Crystal & Symmetry & Case & Functional & Remark & Result & lab value \\
\hline
SnGe & F-43m & -1.6% biaxial strain in the (001) plane & DFT (PBEsol) & - & electronic DOS in a window of about ±0.2 eV centered on the Fermi energy 0.043 states/eV per atom; G_Hill 31.14 GPa; VRH Young's modulus 79.16 GPa; strain-induced change in total energy 4.397 meV atom⁻¹; mean in-plane stress σ∥ (positive = tensile) -1.480 GPa; νH 0.271 & - \\
MgNi3B2 & P6222 & - & r2SCAN meta-GGA & - & total magnetic moment per atom 0.00 μ_B/atom & - \\
quadruple perovskite LaCu3Fe4O12 & - & - & r2SCAN meta-GGA & - & ρ_calc 6.25 g/cc; E_hull (compound itself excluded from the hull) -10 meV atom⁻¹; cohesive energy (E_coh) 5.00 eV atom⁻¹; electronic density of states at the Fermi level N(EF) 0.16 per eV per atom & - \\
Cs2ZnSb4 & I-42d & - & DFT (PBE) & - & total magnetic moment per atom 0.00 μ_B/atom & - \\
CrUO6 & I-4 & - & r2SCAN+U & - & total magnetic moment per atom 0.00 μ_B/atom & - \\
cubic disodium molybdate & - & - & r2SCAN meta-GGA & - & hole self-trapping energy 0.64 eV; self-trapped hole level depth 1.62 eV & - \\
ordered Na1.75Li0.25Se & P-43m & - & DFT (PBEsol) & - & volume 25.0 Å³/atom & - \\
In2ScN3 & P-3m1 & - & DFT (PBEsol) & without LO-TO splitting & highest optical phonon frequency at Γ 586 cm-1 & - \\
AgPbI3 & C2/m & - & r2SCAN meta-GGA & - & ρ_calc 5.64 g/cc; cohesive energy (E_coh) 2.45 eV atom⁻¹ & - \\
TlBaCl3 & Pnma & - & DFT (PBE) & - & formation energy per atom -1.98 eV atom⁻¹ & - \\
CoFeVO5 & Pnma & - & r2SCAN+U & - & ρ_calc 4.26 g/cc; E_hull (compound itself excluded from the hull) 28 meV atom⁻¹ & - \\
NiSe6I2 & P-1 & - & r2SCAN+rVV10 & - & volume 28.9 Å³/atom & - \\
Cd2Al3O6 & I-43m & - & HSE06 hybrid DFT & - & computed energy gap 4.08 eV & - \\
CrB-type strontium monosilicide & Cmcm & - & isotropic Eliashberg theory in r2SCAN & - & isotropic Eliashberg Tc (r2SCAN) 0.0 K & - \\
Ta2FeSi2 & Immm & - & r2SCAN meta-GGA & - & total magnetic moment per atom 0.33 μ_B/atom & - \\
MgCu2TiO4 & C2/m & +1% biaxial strain in the (100) plane & DFT (PBE) & - & computed energy gap 0.94 eV & - \\
Ag2ScInF12 & P-1 & - & HSE06 hybrid DFT & - & computed energy gap 2.61 eV & - \\
RbCuCd4As2 & R-3m & - & DFT (PBE) & - & formation energy per atom -0.17 eV atom⁻¹ & - \\
ordered In0.5Ga0.5N & P3m1 & lattice parameters set to InAlN2 values & PET-OMAD-S (machine-learned potential) & - & lowest optical-branch frequency at the BZ center (negative for an imaginary mode) 93.73 cm-1 & - \\
rhombohedral germanium monotelluride & - & -1% biaxial strain parallel to (0001) & rSCAN & - & volume 27.9 Å³/atom & unstrained GeTe (Fm-3m): volume 27.16 Å³/atom (diffraction) \\
WTeBr4 & Cc & - & r2SCAN+rVV10 & - & ρ_calc 5.53 g/cc; cohesive energy (E_coh) 3.21 eV atom⁻¹ & - \\
Ca3CoNi7Cu & Cm & - & r2SCAN meta-GGA & - & volume 14.5 Å³/atom & - \\
KSbP2Se6 & P21 & - & r2SCAN+rVV10 & - & e33,max 0.38 C m⁻²; maximum longitudinal piezoelectric strain coefficient 19.7 pC/N; maximum piezoelectric voltage constant g33 196.5 mV m/N; maximum shear piezoelectric coefficient 20.2 pC/N; hydrostatic piezoelectric coefficient dh 16.5 pC/N; max. k_t² 6.6 % & - \\
Cs2Zn3PbSb4 & C222 & - & r2SCAN meta-GGA & - & ρ_calc 5.73 g/cc; cohesive energy (E_coh) 2.17 eV atom⁻¹; electronic density of states at the Fermi level N(EF) 0.34 per eV per atom & - \\